At the r2SCAN level, BaB2Se4 [I4/m] shows an in-plane (ab) hole effective mass of 0.82 m0 and an effective mass of holes in the c direction of 1.1 m0. At the r2SCAN+rVV10 level, C5H4Br2CuN [P2_1/c] shows an E_f of -0.04 eV atom⁻¹. At the HSE06 level, TaMo5 [Cmmm] shows a lowest zone-center optical phonon frequency (negative if imaginary) of 163.2 1/cm. At the r2SCAN+rVV10 level, HgGeS [Pmmn] shows a light transmittance τv of a layer of thickness 10 nm under daylight illumination of 15 %, a plasmonic quality factor −ε1/ε2 at 633 nm of 0.00, a spectral reflectance at 633 nm of 51 % and a difference in reflectivity between polarization directions at a wavelength of 633 nm of 10 points. According to a fit to the RPA's screening (on r2SCAN's bands), protoenstatite (MgSiO3) has a range-separation parameter of the model dielectric function of 1.43 Å⁻¹. Measurements on NbIrSi (Pnma) find a volume of 14.76 Å³/atom (diffraction). At the r2SCAN+SOC level, NbIrSi [Pnma] shows a cell volume per atom of 14.8 Å³/atom. At the PBEsol level, CaCuBN [P4/nmm] shows a lowest zone-center optical phonon frequency (negative if imaginary) of 133.1 1/cm. At the r2SCAN shifted to the HSE06 gap level, Na3LiU3S8 [R-3m] shows an ordinary-ray index of refraction at a wavelength of 589 nm of 3.08 and a refractive index along the c axis at 589 nm of 2.15. According to r2SCAN, ZnTiN2 [P2_1/c] (spin polarization neglected) has a ρ_calc of 5.15 g/cm³ and an E_coh per atom of 4.98 eV atom⁻¹. At the r2SCAN+rVV10 level, C16H8F4I2N4 [P-1] shows a C–H nearest-neighbor distance of 1.08 angstrom, a N–N nearest-neighbor distance of 1.26 angstrom, a C–N nearest-neighbor distance of 1.33 angstrom, a C–F nearest-neighbor distance of 1.34 angstrom, a C–C nearest-neighbor distance of 1.38 angstrom and a C–I nearest-neighbor distance of 2.11 angstrom. According to GW (G0W0 from r2SCAN), Pb7SnTe8 [Fm-3m] has a theoretical lowest direct band-gap energy E_dir of 0.701 eV. At the HSE06 level, LiRuO4 [Cmcm] shows a theoretical electronic band gap of 1.19 eV. At the HSE06 level, RbLi2SnF8 [P-1] shows a theoretical electronic band gap of 4.37 eV. According to r2SCAN, TiTaNb2 [P4/mmm] has a N(EF) of 1.61 per eV per atom. According to r2SCAN, La3RhAl [C2/m] has an E_f of -0.49 eV atom⁻¹. According to r2SCAN, Ta2CuB2 [C2/m] has an E_f of -0.69 eV atom⁻¹. According to LDA, Ni2SnSb [P-6m2] (+0.75% biaxial strain in the (11-20) plane) has a DOS near EF (about ±0.2 eV) of 0.514 states/eV per atom and a mean Fermi velocity ⟨vF⟩ of 6.285 10⁵ m/s. According to r2SCAN+rVV10, Ba2AgSb2 [C2/m] has an interband ε2 at 3 eV of 9.5 and an interband ε2 at 5 eV of 6.7. At the r2SCAN+SOC level, TaNi2Se6 [C2/m] shows a m_orb(Ta) for M ∥ b of -0.026 μ_B. According to r2SCAN, KLi3GeO4 [P-1] has a C11 of 113 GPa, a C12 of 42.1 GPa, a C13 of 43.0 GPa, a C22 of 124 GPa, a C23 of 37.9 GPa and a C33 of 140 GPa. According to r2SCAN, V4Cr [R-3m] (-3% uniaxial strain along [0001]) has a DOS near EF (about ±0.2 eV) of 1.414 states/eV per atom, an E_strained − E_unstrained of 4.563 meV/atom and a uniaxial stress σ (positive in tension) of -3.233 GPa. At the r2SCAN level, MnPd5Sb [P4/mmm] shows a compression modulus of 148 GPa. At the optB86b-vdW level, BaMnO3 [P6_3mc] (remark: in its own antiferromagnetic order) shows a magnetic moment per atom of 0.00 Bohr magnetons per atom. At the r2SCAN level, TiSn3O8 [Immm] shows an electron Fröhlich coupling constant of 2.66, an electron polaron binding energy of 211 meV, an electron polaron effective mass of 2.3 m0, a valence-band Fröhlich constant of 2.82, a hole polaron stabilization energy of 226 meV and a hole polaron effective mass of 2.9 m0.